Simulation summary

RhCoP (P4/nmm, #129)
functional: PBEsol+DMFT
electronic heat capacity coefficient γ: 6.462 mJ/(mol K²)

Cu5Co7 (P3m1, #156)
functional: PBEsol+DMFT
electronic heat capacity coefficient γ: 148.2 mJ/(mol K²)

Sc6IrCo5 (Cmmm, #65)
functional: PBEsol+DMFT
electronic heat capacity coefficient γ: 18.71 mJ/(mol K²)

lutetium nickel borocarbide (LuNi2B2C) (I4/mmm, #139), [001] axis strained uniaxially by +1%
functional: PBEsol+DMFT
electronic heat capacity coefficient γ: 9.978 mJ/(mol K²)
expt.: LuNi2B2C (I4/mmm): Sommerfeld coefficient = 20.58 mJ/(mol K²) (at low temperatures, by heat capacity in 9 T, on a polycrystal)